DFT results

We ran DFT-r2SCAN on hexagonal Er5Tl3 in P6_3/mcm and found that its C_abs/V of a small sphere in water (400–700 nm) is 21 μm²/μm³ and its C_abs/V of a small sphere in water (700–1350 nm) is 5.6 μm²/μm³. We ran DFT-r2SCAN on tetragonal Mg3B7O13S in I-4c2 (remark: has imaginary modes) and found that its maximum imaginary frequency in the phonon spectrum (given as negative) is -98 cm^-1, its high-frequency edge of the phonon DOS is 1288 cm^-1 and its highest Γ-point LO phonon wavenumber is 1265 cm^-1. When tetragonal ScZrCo2 in P4/mmm is calculated with DFT-r2SCAN, the average volume of scandium atoms by Bader partitioning is 10.7 Å^3, the average volume of zirconium atoms by Bader partitioning is 14.5 Å^3 and the average volume of cobalt atoms by Bader partitioning is 19.4 Å^3. We ran DFT-r2SCAN on hexagonal FeCoSi in P-62m and found that its optical dielectric constant (real part, 633 nm) is 0.99 and its imaginary part of the relative permittivity at 633 nm is 22. We ran DFT-r2SCAN on monoclinic calcium thiocyanate in C2/c and found that its valence-band separation E_v1 − E_v2 is 0.14 eV. We ran DFT-r2SCAN on monoclinic Rb3TlO3 in P2_1/c and found that its elastic constant C11 is 48.5 GPa, its elastic constant C12 is 27.1 GPa, its elastic constant C13 is 31.8 GPa, its elastic constant C22 is 47.0 GPa, its elastic constant C23 is 21.0 GPa and its elastic constant C33 is 50.5 GPa. When a Sb-on-Sn antisite defect in chalcopyrite MgSnSb2 is calculated with r2SCAN+rVV10 with HSE06 band edges, the zero-phonon energy for hole capture at a centre of charge 0 is 0.70 eV, the Franck–Condon relaxation energy on hole trapping by the 0 charge state is 0.11 eV, the mean phonon energy E_ph for capture of a hole by the 0 charge state is 20 meV, the lower bound on the electron–phonon coupling strength (Huang–Rhys S) for hole capture at defect charge 0 is 5.5, the classical barrier for nonradiative hole capture in charge state 0 is 0.81 eV and the vertical emission energy for radiative hole capture by the 0 state is 0.59 eV. We ran DFT-r2SCAN on monoclinic K2LiInMo3O12 in P2_1 and found that its atomic volume is 16.6 Å3/atom. Experimentally, it has a volume of 16.45 Å³/atom (296 K, diffraction). We ran vdW-DF-cx on AlH3 in R-3c and found that its E_form is -0.03 eV/atom. In experiments on it, the formation enthalpy is -11 kJ/mol, or -0.0285 eV/atom. When monoclinic KFeTaS3 in P2_1/m is calculated with DFT-r2SCAN, the atomic volume is 20.6 Å3/atom. We ran HSEsol on rhombohedral Al5AsSb4 in R3m (external pressure of 1.5 GPa) (remark: without LO-TO splitting) and found that its highest phonon wavenumber at q = 0 (without LO–TO splitting) is 377 cm^-1. We ran DFT-HSE06 on SrZn2TeO6 in R-3 and found that its computed minimum direct energy gap is 4.378 eV, its Voigt–Reuss–Hill shear modulus is 46.83 GPa, its VRH Young's modulus is 122.1 GPa, its c11 is 227.3 GPa, its c12 is 102.2 GPa and its c13 is 51.73 GPa. We ran DFT-r2SCAN on cubic MgCoRuGe in F-43m and found that its bulk modulus B_0 is 154 GPa. When monoclinic SrCa(O2)2 in C2/m (gap: HSE06, wavelength: 589, thickness: 500) is calculated with r2SCAN with independent particles and HSE06's gap, the variation of the optical absorption onset with polarisation is 0.23 eV, the optical absorption coefficient α at 589 nm is 0.00 per μm, the theoretical maximum solar cell efficiency for a film 500 nm thick is 0.0 %, the ion-clamped dielectric constant within the independent-particle approximation (IPA) is 3.11 and the Abbe number is 50.7. We ran DFT-PBEsol on L12 ScAl3 in Pm-3m and found that its bulk modulus B_0 is 92 GPa. When it is measured, the bulk modulus is 91.5 GPa (L12 ordered cubic, 298 K). When tetragonal BaSrCa2Rh in P4/mmm is calculated with DFT-r2SCAN, the interband contribution to ε_2 at 0.5 eV is 36, the interband contribution to ε_2 at 0.75 eV is 25, the interband contribution to ε_2 at 1 eV is 19, the interband contribution to ε_2 at 1.25 eV is 18, the interband contribution to ε_2 at 1.5 eV is 13 and the interband contribution to ε_2 at 2 eV is 11. When trigonal MnTiWO6 in P-31c is calculated with r2SCAN+U, the distance between the nearest tungsten and oxygen atoms is 1.92 Å, the distance between the nearest titanium and oxygen atoms is 1.96 Å and the distance between the nearest manganese and oxygen atoms is 2.21 Å. When non-crystalline Sn0.13Ge0.05Sb0.06Se0.76 is calculated with r2SCAN with HSE06's shift (remark: a learned potential made the glass; this method failed a lab check: Tauc gap, between like materials), the computed Tauc-plot optical bandgap is 1.26 eV. We ran DFT-r2SCAN on Al2O3 with a BaTa overlayer (remark: a learned potential made the glass; this method failed a lab check: effective work function on HfO₂) and found that its effective metal work function is 3.26 eV. We ran HISS on trigonal Zr4CN3 in P-3m1 and found that its electronic density of states near the Fermi level (within about 0.2 eV) is 0.208 states/eV per atom. We ran DFT-r2SCAN on monoclinic Sc6AsP2Te3 in C2/m and found that its interband contribution to ε_2 at 3 eV is 9.2 and its interband contribution to ε_2 at 5 eV is 9.0. We ran DFT (LDA) on Tl2Ga2STe3 in P3m1 and found that its c44 is 8.82 GPa and its polycrystalline Poisson's ratio ν (Hill average) is 0.285. When rhombohedral Sn3Ta4O13(10-14) surface in R3 is calculated with DFT-r2SCAN, the E_surf is 0.98 J/m². We ran BLYP on orthorhombic ZrNb3C4 in Cmmm and found that its electronic density of states near the Fermi level (within about 0.2 eV) is 0.383 states/eV per atom. When rhombohedral LaCu2Al in R-3m is calculated with DFT-r2SCAN, the density of states at the Fermi level is 0.67 per eV per atom. We ran DFT-PBEsol on A15 Zr3Au (+3% isotropic strain within the (111) plane) and found that its electronic density of states near the Fermi level (within about 0.2 eV) is 1.048 states/eV per atom and its mean in-plane stress σ_∥ (positive = tensile) is 4.523 GPa. We ran HSE06 with spin–orbit coupling on monoclinic Tl4O3 in P2_1/m and found that its intrinsic S at 600 K is -546 μV K⁻¹ and its intrinsic S at 900 K is -417 μV K⁻¹. We ran r2SCAN+rVV10 on monoclinic C13H12O3 in P2_1 and found that its elastic constant C11 is 26.5 GPa, its elastic constant C12 is 8.3 GPa, its elastic constant C13 is 10.3 GPa, its elastic constant C22 is 22.4 GPa, its elastic constant C23 is 8.5 GPa and its elastic constant C33 is 14.9 GPa. When monoclinic antimony(III) oxychloride in P2_1/c is calculated with r2SCAN+rVV10, the shear modulus G is 13 GPa and the Young modulus is 33 GPa. We ran LAK on monoclinic B2AlInPAs3 in Cm (remark: doubtful: it includes the strain energy of another functional's geometry) and found that its E_form is 0.00 eV/atom. We ran DFT-r2SCAN on rhombohedral KGdTe2 in R-3m and found that its maximum atom-resolved spin moment is 7.059 μ_B. We ran DFT-r2SCAN on Sc2NiZn16 in R3m (remark: metallic, and in good metals electrons carry most of the heat) and found that its Pugh ratio (K/G) is 2.00, its longitudinal elastic wave velocity (v_l) is 4.88 km/s, its shear-wave speed c_s is 2.67 km/s, its mean sound speed is 2.98 km/s, its Debye temperature is 362 K and its κ_L,min is 0.95 W m-1 K-1.